Computed values

Task: estimate the DD-r2SCANH result for Si$_4$O$_7$(OH)$_2$ (space group P2$_1$).
Answer: calculated band gap 10.56 eV

Q: What does r2SCAN+rVV10 give for Al2BiSbO6 (space group Pcc2, orthorhombic)?
A: The net magnetic moment is 0.00 μB/atom.

Task: estimate the anisotropic Eliashberg theory in r2SCAN result for BaIr$_2$BP (space group I4mm).
Answer: superconducting temperature by anisotropic Eliashberg theory in r2SCAN 0.0 K

Task: estimate the r2SCAN result for NiSiP$_2$ (space group P-4m2).
Answer: net magnetic moment 0.00 μB/atom

Task: estimate the HSE06 result for HgPdO$_2$ (space group C2/m).
Answer: calculated band gap 1.80 eV

Task: estimate the r2SCAN result for Mg$_2$Mn$_3$Ge$_3$ (space group P6$_3$/mcm).
Answer: formation energy -0.10 eV/atom

As measured, CuAl (C2/m) has a volume of 14.03 Å³/atom (diffraction).
Task: estimate the r2SCAN result for CuAl (space group P6$_3$/mmc).
Answer: volume 15.5 Å³/atom

Task: estimate the r2SCAN result for FeIr (space group P4/nmm).
Answer: density 15.64 g/cm³, energy above competing phases 142 meV/atom, cohesive energy 5.95 eV/atom and states at Fermi level 0.74 per eV per atom

Q: What does HSE06 with spin-orbit coupling give for ZnInSnN$_3$ (space group C222)?
A: The excess of the least direct gap over the band gap by HSE06 with spin-orbit coupling is 0.00 eV and the narrowing of HSE06's band gap by spin-orbit coupling is 0.00 eV.

Task: estimate the PBEsol result for PtAlGe (space group Pnma).
Answer: density 9.45 g/cm³ and states at Fermi level 0.35 per eV per atom

Q: What does HSE06 give for Mg$_4$AsCl$_5$ (space group Cmmm)?
A: The calculated least direct gap is 3.39 eV.

Task: estimate the r2SCAN result for D022 NbPd$_3$ (space group I4/mmm) (sheared by +1.2% between the [001] and [110] axes) (remark: doubtful: the differences between the cells may be largely numerical noise or rounding).
Answer: Drude plasma energy (mean over directions) 4.474 eV and resistivity times mean free path, ρλ (mean over directions) 13.78 10⁻¹⁶ Ω m²

Task: estimate the PBEsol result for RbN$_3$ (space group P4/mmm) (at a pressure of 4 GPa).
Answer: lowest optical phonon at the zone centre (negative if imaginary) 132.7 cm⁻¹

Task: estimate the r2SCAN result for CsKPtP$_2$ (space group Cmcm).
Answer: density 4.99 g/cm³, energy above competing phases -12 meV/atom and cohesive energy 3.49 eV/atom

In the lab, BP (F-43m) at ambient pressure shows a volume of 11.77 Å³/atom (diffraction).
Q: What does r2SCAN give for cubic BP (at a pressure of 20 GPa)?
A: The volume is 10.5 Å³/atom.

Task: estimate the r2SCAN+rVV10 result for Ag$_2$HgBr$_4$ (space group I-4).
Answer: net magnetic moment 0.00 μB/atom

Task: estimate the r2SCAN+U result for Mn$_3$Br$_5$ (space group P2$_1$/m).
Answer: density 4.06 g/cm³ and energy above competing phases 84 meV/atom

Task: estimate the r2SCAN result for Zn$_2$Ru$_5$Se$_{10}$S$_2$ (space group Pmn2$_1$).
Answer: formation energy -0.59 eV/atom

Task: estimate the r2SCAN+rVV10 result for 1T-Ta$_2$CS$_2$ (space group P-3m1).
Answer: barrier to sliding 1.64 meV/Å²

Q: What does PBEsol give for GaAs: GaAs with 1 B and 2 H added, and 1 Ga removed, in charge state −2, structure 39d24c?
A: The energy from the start is -0.03 eV.

Task: estimate the PBEsol result for InAl$_2$N$_3$ (space group P3m1).
Answer: shear modulus (Hill average) 84.97 GPa, Young's modulus (Hill average) 219.2 GPa, elastic constant C11 307.6 GPa, elastic constant C12 107.9 GPa and elastic constant C13 88.65 GPa

Q: What does r2SCAN give for elpasolite K$_2$NaAlF$_6$?
A: The electronic permittivity by r2SCAN is 1.95.

Q: What does r2SCAN give for AuAg2Sn (space group P3m1)?
A: The resistivity times mean free path, ρλ (along c) is 13.04 10⁻¹⁶ Ω m².

Q: What does GW (G0W0@PBEsol) give for TiGeO$_4$ (space group Cmmm) (+1% (100) biaxial strain)?
A: The calculated smallest direct gap is 2.713 eV.